rVV10 run on Ta2Sn2S7Se in No. 156, external pressure of 0.5 GPa finished: calculated energy gap = 0.00 eV
DFT-PBEsol run on SrRuFeB2 in No. 119 finished: E_f = -0.24 eV/atom
MACE-MPA-0+D3(BJ) (machine-learned potential) run on Cu2TlGaSe4 in No. 121 finished: Hill-averaged shear modulus GH = 17.88 GPa, Young's modulus (Voigt–Reuss–Hill average) = 48.70 GPa, stiffness matrix element C11 = 73.90 GPa, stiffness matrix element C12 = 50.87 GPa, stiffness matrix element C13 = 51.56 GPa, stiffness matrix element C33 = 73.50 GPa
DFT-HSE06 run on In2Si2O5 in No. 225 finished: calculated energy gap = 2.53 eV
r²SCAN+SOC run on ScGaO3 in No. 148, n-type carriers finished: maximum power factor divided by relaxation time at room temperature = 40 ×10¹⁰ W/(m K² s), maximum power factor divided by relaxation time at 600 K = 54 ×10¹⁰ W/(m K² s), maximum power factor divided by relaxation time at 900 K = 60 ×10¹⁰ W/(m K² s)
r²SCAN+U run on Mg3Cr3O8 in No. 166 finished: cell volume per atom = 10.3 Å³/atom
DFT-r2SCAN run on Cu4Hg2SnGeO8 in No. 38 finished: N(E) within ~0.4 eV of EF = 0.404 states/eV per atom
r²SCAN+rVV10 run on UH12C8O6 in P-1 finished: cell volume per atom = 8.8 Å³/atom [experimental value: volume 9.39 Å³/atom (298 K, diffraction)]
r²SCAN+rVV10 run on amorphous Sb28Si20Te30Se22 (remark: a learned potential made the glass) finished: electronic contribution to the dielectric constant = 11.4, zero-frequency dielectric constant = 18.4
DFT-r2SCAN run on Hf6WSb2 in No. 189 finished: Hf 5d orbital occupancy per atom = 3.1, band center ε_5d − EF of occupied Hf states = -2.06 eV, W 5d orbital occupancy per atom = 5.1, band center ε_5d − EF of occupied W states = -2.22 eV, Sb 5s orbital occupancy per atom = 1.4, band center ε_5s − EF of occupied Sb states = -10.58 eV
r²SCAN+D3(BJ) run on AtCl3 in No. 36 finished: wavenumber of the lowest-lying optical phonon at the Brillouin zone centre (negative if imaginary) = 27.59 cm⁻¹
r²SCAN+rVV10 run on CaAl2Cl8 in No. 142 finished: hole eff. mass (ab plane) = 3.7 m_0
PET-OMat-S (machine-learned potential) run on In2Ga2AlN5 in No. 119 finished: wavenumber of the lowest-lying optical phonon at the Brillouin zone centre (negative if imaginary) = 89.79 cm⁻¹, lattice thermal conductivity (κxx + κyy + κzz)/3 at room temperature = 71.74 W/mK, lattice thermal conductivity κ⊥ (normal to c) at room temperature = 86.80 W/mK, orientation-averaged phonon thermal conductivity at room temperature for isotopically pure material = 75.56 W/mK
OFR2 run on AgInTe2 in I-42d finished: cell volume per atom = 33.1 Å³/atom [experimental value: volume 33.02 Å³/atom (diffraction)]
DFT-HSE06 run on TbBi2O4Br in No. 123, substitutional Sn impurity at the Bi site (SnBi) (remark: 4f levels left out) finished: (+/0) defect level above the top of the valence band = 1.20 eV, (+/0) defect level below the bottom of the conduction band = 1.07 eV, (0/-) defect level above the top of the valence band = 1.58 eV, (0/-) defect level below the bottom of the conduction band = 0.69 eV
r²SCAN+SOC run on PbO2 in No. 62 (remark: The undoped crystal's own electrons and holes change the coefficient by 10 μV/K or more up to 10²¹ per cm³ at 300 K, up to 10²¹ at 600 K and up to 10²¹ at 900 K, and the second set's often at heavier doping and lower temperature too. Those values, of which some even have their sign reversed, hang on the overlap, and on giving electrons and holes the same relaxation time. r2SCAN can close a real gap) finished: intrinsic c-axis conductivity normalised by the relaxation time τ at room temperature = 3.2 ×10¹⁸ per Ω m s, intrinsic c-axis conductivity normalised by the relaxation time τ at 600 K = 6.7 ×10¹⁸ per Ω m s, intrinsic c-axis conductivity normalised by the relaxation time τ at 900 K = 11 ×10¹⁸ per Ω m s
r²SCAN+U run on Na2Ce2TiSiO6(CO3)2 in No. 2 finished: average QTAIM charge of Na = 0.90 e, average QTAIM charge of Ce = 2.25 e, average QTAIM charge of Ti = 2.41 e, average QTAIM charge of Si = 3.30 e, average QTAIM charge of C = 2.36 e, average QTAIM charge of O = -1.39 e
r²SCAN+SOC run on SrZnO2 in Pna21, holes (remark: The holes are so heavy that they may hop rather than move in bands, which the calculation assumes) finished: maximum power factor divided by relaxation time at room temperature = 12 ×10¹⁰ W/(m K² s), maximum power factor divided by relaxation time at 600 K = 17 ×10¹⁰ W/(m K² s), maximum power factor divided by relaxation time at 900 K = 17 ×10¹⁰ W/(m K² s)
DFT-r2SCAN run on UBi2O6 in No. 164, +3% (0001) biaxial strain (remark: doubtful) finished: electron band mass = 3.92 m_0
DFT-r2SCAN run on Ti2Ni9Si in No. 123 finished: G-modulus = 112 GPa, Young's modulus of elasticity = 287 GPa, Poisson's ratio σ = 0.28, ρ = 8.17 g/cm^3, bulk modulus = 222 GPa, universal elastic anisotropy index = 0.52
DFT-r2SCAN run on MgRhGa(0001) in No. 164 finished: γ_surf = 0.89 J/m^2
r²SCAN+rVV10 run on BaGe3Se4 in No. 6 finished: E_f = -0.72 eV/atom
DFT-r2SCAN run on SrAg3GaSe4 in No. 43 finished: E_f = -0.78 eV/atom
r²SCAN+rVV10 run on C8H8Br2CoN4 in No. 98 finished: electric field gradient Vzz at Co = -12.4 ×10²¹ V/m², EFG asymmetry parameter η at the Co site = 0.50, Co quadrupolar coupling constant CQ (absolute value) = 126 MHz, max. NQR freq. (Co) = 26.4 MHz, electric field gradient Vzz at N = -6.84 ×10²¹ V/m², EFG asymmetry parameter η at the N site = 0.21
DFT-r2SCAN run on Ba2CuO2F2 in No. 139 finished: ΔE to next VB (same spin) = 1.09 eV
the study of a defect (r²SCAN+rVV10, against HSE06's band edges) run on SbAsSe3 in No. 62, H in an interstitial position (H_{i}) finished: defect formation energy (DFE) with EF at the center of the band gap, under defect-favoring growth conditions = 1.20 eV
r²SCAN with HSE06 band edges run on CaMg2As2 in No. 164, vacant As site (VAs), at the defect's most favorable μ limit (remark: further charges may be stable) finished: defect formation energy E^f for a mid-gap Fermi level = 1.23 eV
DFT-r2SCAN run on Nb4Zn in No. 69 finished: elastic stiffness constant C11 = 239 GPa, elastic stiffness constant C12 = 148 GPa, elastic stiffness constant C13 = 115 GPa, elastic stiffness constant C22 = 249 GPa, elastic stiffness constant C23 = 102 GPa, elastic stiffness constant C33 = 245 GPa
r²SCAN+SOC run on ScFeRu in No. 74 finished: orbital moment of Sc for a-axis magnetisation = -0.004 Bohr magnetons, orbital contribution to the Sc magnetic moment with spins oriented along the c axis = -0.004 Bohr magnetons
r²SCAN+rVV10 run on C36H26S4 in No. 2 finished: average Bader volume per C atom = 10.7 Å3, average Bader volume per H atom = 6.7 Å3, average Bader volume per S atom = 22.8 Å3
r²SCAN+rVV10 run on Ag2TcI6 in No. 148 finished: electric field gradient Vzz at I = 38.2 ×10²¹ V/m², EFG asymmetry parameter η at the I site = 0.17, I quadrupolar coupling constant CQ (absolute value) = 635 MHz, max. NQR freq. (I) = 189 MHz
r²SCAN+rVV10 run on BaAlPbH in No. 156 finished: E_above_hull = 0.0 meV per atom, E_coh per atom = 3.41 eV/atom, ρ = 6.24 g/cm^3, SOC-corrected formation energy = -0.565 eV/atom